DFT results

HSE06 run on NaLi₂H₃ (No. 12) finished: calculated band gap Eg = 4.74 eV
PBE run on V₄SiSb₂ (No. 140) finished: calculated band gap Eg = 0.00 eV
PBEsol run on white tin (tin), (001) in-plane biaxial strain of +1.5% finished: calculated band gap Eg = 0.00 eV; vs measured: unstrained Sn (I41/amd): band gap = 0 eV (a metal, no gap)
r²SCAN run on La₂MgSi₃O₁₀ (No. 2) finished: calculated band gap Eg = 5.14 eV
HSE06+D3 run on Cu3I2Cl (C2/m) finished: calculated band gap Eg = 2.90 eV
PBE run on CaCl₂ (calcium chloride), ultrathin sheet, parallel-stacked bilayer, Cl on top of Ca finished: calculated band gap Eg = 5.51 eV
DD-RSH-CAM with spin-orbit coupling run on body-centered cubic silver phosphate finished: calculated band gap Eg = 3.09 eV
HSE06 run on In2TeSe2 (R3m) finished: calculated band gap Eg = 0.34 eV
PBEsol run on wolframite indium tantalate (No. 13) finished: calculated band gap Eg = 3.60 eV
GW (G₀W₀@PBE) run on zinc-blende BP (F-43m) finished: calculated band gap Eg = 1.87 eV; vs measured: band gap = 2.0 eV (300 K)
HSE06 run on FeSi-type osmium monosilicide (No. 198) finished: calculated band gap Eg = 1.16 eV; vs measured: band gap = 0.34 eV (cubic FeSi type, 300 K)
PBE run on NbBeZn (No. 74) finished: calculated band gap Eg = 0.00 eV
r²SCAN run on NbRe₂ (No. 164) finished: calculated band gap Eg = 0.00 eV
HSE06 run on Zr₂Se₅S (No. 2) finished: calculated band gap Eg = 1.26 eV
r²SCAN run on BaSrHfZrO₆ (No. 10) finished: calculated band gap Eg = 3.94 eV
r²SCAN run on cubic double perovskite Ba₂CaOsO₆ finished: calculated band gap Eg = 0.00 eV
r²SCANh run on Li₂CdGeO₄ (No. 121) finished: calculated band gap Eg = 3.75 eV
HSE06 run on YbCuBi (No. 186) finished: calculated band gap Eg = 0.00 eV
r²SCAN run on ScZr2N3 (I4/mmm) finished: calculated band gap Eg = 0.00 eV
HSE06 run on PbAu₂F₈ (No. 87) finished: calculated band gap Eg = 3.77 eV
HSE06 run on Rb₄Au₂Te (No. 139) finished: calculated band gap Eg = 2.13 eV
HSE06 run on K₂NiAs₂ (No. 63) finished: calculated band gap Eg = 1.41 eV
HSE06 run on AlPS4 (P222) finished: calculated band gap Eg = 3.69 eV
HSE06 run on CsCd₄Sb₂I₃ (No. 115) finished: calculated band gap Eg = 1.61 eV